Task: estimate the PBEsol result for YLa3O6 (P3m1, no. 156).
Answer: lowest optical phonon frequency at Γ (imaginary shown as negative) 65.78 cm-1

Q: What does r2SCAN with HSE06 band edges give for a CaGe contact on GaN (000-1) (remark: this method failed its lab check)?
A: The φBn is 1.27 eV and the φBp is 1.88 eV.

Task: estimate the r2SCAN+rVV10 with HSE06 band edges result for Nb2CS2/ML MoSi2N4 (remark: this method failed a lab check: a barrier's change between two contacts, against spectra).
Answer: φBn 1.92 eV and φBp 0.461 eV

Task: estimate the dielectric-dependent PBE0 result for amorphous Y2O3 on SiGe3 (remark: a learned potential made the glass; this method failed its lab check).
Answer: computed Eg of the dielectric 5.463 eV

Q: What does HSE06+SOC give for p-type conduction in GaCuBaF6 (C2, no. 5) (remark: The holes are so heavy that they may hop rather than move in bands, which the calculation assumes)?
A: The Seebeck coefficient S at T = 600 K and doping concentration 1e+18 cm⁻³ is 806 uV/K, the Seebeck coefficient S at T = 600 K and doping concentration 1e+19 cm⁻³ is 607 uV/K, the Seebeck coefficient S at T = 600 K and doping concentration 1e+20 cm⁻³ is 408 uV/K and the Seebeck coefficient S at T = 600 K and doping concentration 1e+21 cm⁻³ is 205 uV/K.

Q: What does r²SCAN give for AlZn4Ag3La2 (P-4m2, no. 115)?
A: The mean La Bader volume is 23.6 Å³, the mean Ag Bader volume is 23.3 Å³, the mean Zn Bader volume is 18.6 Å³ and the mean Al Bader volume is 16.1 Å³.

Task: estimate the r²SCAN result for Cu3Mn2Ge (P63/mmc, no. 194).
Answer: plasma frequency ωp 3.09 eV, rms band velocity at the Fermi level 3.72 ×10⁵ m/s, electrical resistivity times electron MFP 20.9 ×10⁻¹⁶ Ω m², ωp,min 2.99 eV, highest plasma frequency ωp in any direction 3.28 eV and ρλ product along the best axis 18.2 ×10⁻¹⁶ Ω m²

Q: What does r²SCAN give for Ca2Rh4InGa3 (P-4m2)?
A: The 11 component of the elastic stiffness tensor in Voigt notation is 149 GPa, the 12 component of the elastic stiffness tensor in Voigt notation is 77.9 GPa, the 13 component of the elastic stiffness tensor in Voigt notation is 96.3 GPa, the 33 component of the elastic stiffness tensor in Voigt notation is 150 GPa, the 44 component of the elastic stiffness tensor in Voigt notation is 21.4 GPa and the 66 component of the elastic stiffness tensor in Voigt notation is 38.4 GPa.

Q: What does r²SCAN give for NaCsSe (P-6m2, no. 187)?
A: The formation energy is -1.23 eV atom⁻¹.

Task: estimate the r2SCAN+rVV10 result for Y2NaRbCl8 (P2/m, no. 10).
Answer: energy above the convex hull 80 meV per atom, cohesive energy 4.27 eV atom⁻¹ and calculated density 2.66 g/cc

Q: What does BEEF-vdW give for CaCsAs (P4/nmm, no. 129) (remark: without LO-TO splitting)?
A: The maximum zone-center phonon frequency (no LO-TO splitting) is 202 cm-1.

Task: estimate the r2SCAN+rVV10 result for I4/mmm Gd2BiO2(101) on Pmc21 AlGaN2(100) [wurtzite (11-20)].
Answer: shortest interatomic distance across the interface 1.76 Å and interfacial dipole shift -1.29 eV

Task: estimate the r²SCAN result for a-Hf0.71Al0.29OxNy (N/(N+O) = 0.49) (remark: a learned potential made the glass).
Answer: zero-frequency dielectric constant 20.026

Task: estimate the r²SCAN result for Cu4Gd3Ge4 (Immm, no. 71).
Answer: Ge 4s orbital occupancy per atom 1.4, normalized first moment of the occupied Ge 4s projected density of states about EF -8.85 eV, Ge 4p orbital occupancy per atom 3.2 and normalized first moment of the occupied Ge 4p projected density of states about EF -2.80 eV

Q: What does r2SCAN+SOC give for Bi3AsTe6 (R3m, no. 160) (remark: The undoped crystal's own electrons and holes change the coefficient by 10 μV/K or more up to 10¹⁹ per cm³ at 300 K, up to 10²⁰ at 600 K and up to 10²⁰ at 900 K, and the second set's often at heavier doping and lower temperature too. Those values, of which some even have their sign reversed, hang on the gap, and on giving electrons and holes the same relaxation time. r2SCAN usually makes a gap too narrow. HSE06 gives these bands a gap of 0.07 eV)?
A: The Seebeck coefficient S of the undoped material at 300 K is 54 uV/K.

Task: estimate the HSE06 result for Hf on Ac's site in AcCl3 (P63/m) (remark: further charges may be stable).
Answer: charge-state transition level (+1/0) referenced to the VBM 3.90 eV, charge-state transition level (+1/0) under the CBM 2.47 eV, charge-state transition level (0/−1) referenced to the VBM 5.41 eV, charge-state transition level (0/−1) under the CBM 0.96 eV, charge-state transition level (−1/−2) referenced to the VBM 6.14 eV and charge-state transition level (−1/−2) under the CBM 0.23 eV

Q: What does r²SCAN give for LuSF (R-3m, no. 166) (at a temperature of 600 K)?
A: The ω at 50% κph accumulation is 53 cm-1 and the ω at 90% κph accumulation is 122 cm-1.

Q: What does r2SCAN+rVV10 give for VN3S2Br2 (P-1, no. 2)?
A: The V-site Vzz is -5.59 ×10²¹ V/m², the asymmetry parameter of the electric field gradient at V is 0.52, the modulus of the vanadium nuclear quadrupole coupling e²Qq/h is 7.03 MHz and the highest ν_NQR(V) is 1.46 MHz.

Q: What does r2SCAN+rVV10 give for Au2Nb (P6/mmm, no. 191)?
A: The a is 4.642 Å and the unit cell dimension c is 2.733 Å.
Measurements on it find a = 4.61, c = 2.72 Å (diffraction).

Q: What does r2SCAN+U give for CuZn4Te4O12Cl2 (P-1, no. 2)?
A: The volume is 16.3 A^3/atom.

Task: estimate the r2SCAN with HSE06 band edges result for interstitial H in RbLiMoO4 (Cc) (in the growth that favours it most).
Answer: energy of defect formation with the Fermi level at the gap centre 1.00 eV

Task: estimate the GW (G0W0@PBEsol) result for FeSi2 (Fm-3m, no. 225) (+3.6% equibiaxial strain in (001)).
Answer: mean density of states in a window of roughly ±0.2 eV centred on EF 0.936 states/eV per atom and average electron speed at the Fermi level 3.846 10⁵ m/s

Task: estimate the r²SCAN result for Ni7Gd2 (R-3m, no. 166).
Answer: volume 13.9 A^3/atom
In the lab, Ni7Gd2 (R-3m) shows a volume of 14.26 Å³/atom (diffraction).

Task: estimate the HSE06+SOC result for Ga3PTe3 (Cm, no. 8).
Answer: Seebeck coefficient along the maximum-conductivity direction at zero doping and T = 600 K 59 uV/K, Seebeck coefficient along the maximum-conductivity direction at zero doping and T = 900 K 57 uV/K, zero-doping Seebeck coefficient at 300 K in the second most conductive principal direction -478 uV/K, zero-doping Seebeck coefficient at 600 K in the second most conductive principal direction -347 uV/K and zero-doping Seebeck coefficient at 900 K in the second most conductive principal direction -306 uV/K

Task: estimate the r²SCAN result for Cu2InBSe4 (I-4) (at 600 K).
Answer: lattice contribution to the thermal conductivity along a within one grain of size 100 nm 1.1 W/(m·K), lattice thermal conductivity κL of an individual 100 nm crystallite along the b axis 1.1 W/(m·K) and intragranular κ_lat along the c axis (grain size 100 nm) 1.1 W/(m·K)

Task: estimate the PBEsol result for InScN2 (R-3m, no. 166).
Answer: lowest optical phonon frequency at Γ (imaginary shown as negative) 133.2 cm-1, mean electronic dielectric constant ε∞ 9.050, mean long-wavelength refractive index 3.008 and birefringence Δn (ne − no) -0.087

Task: estimate the r²SCAN result for RbCuO2 (Cmcm).
Answer: volume 19.4 A^3/atom
Experiment gives it a volume of 19.50 Å³/atom (diffraction).

Q: What does r2SCAN+rVV10 give for the (010) Bi2Au2Ca3 surface (Cmmm, no. 65) (Ca-terminated, with Au beneath)?
A: The vacuum work function is 2.91 eV.

Q: What does r2SCAN with HSE06 band edges give for antisite arsenic on the selenium sublattice (AsSe) in Ga2CuAsSe2 (I-4m2, no. 119) (in the growth limit that most favours this defect) (remark: further charges may be stable)?
A: The ΔEf(q = 0) with the Fermi energy at the VBM is 0.57 eV and the ΔEf(q = -1) with the Fermi energy at the VBM is 1.04 eV.

Q: What does PBEsol give for ThC (P-3m1)?
A: The volume is 18.3 A^3/atom.
Experimentally, ThC (Fm-3m) has a volume of 24.46 Å³/atom (diffraction).

Task: estimate the r2SCAN+rVV10 shifted to the HSE06 gap result for CeBr2Cl (Cmcm, no. 63).
Answer: photon energy at which the direct absorption coefficient reaches 1 μm⁻¹ 4.25 eV, computed absorption onset relative to the band gap 0.04 eV, photon energy at which the direct absorption coefficient reaches 10 μm⁻¹ 6.50 eV, direct absorption coefficient at 589 nm 0.00 per μm and ideal solar cell efficiency for a 0.5 μm thick absorber with direct absorption only 0.0 %

Q: What does r²SCAN give for RuPtO4 (Cmmm, no. 65)?
A: The C_abs/V of a small sphere in water (400–700 nm) is 11 μm²/μm³ and the C_abs/V of a small sphere in water (700–1350 nm) is 4.4 μm²/μm³.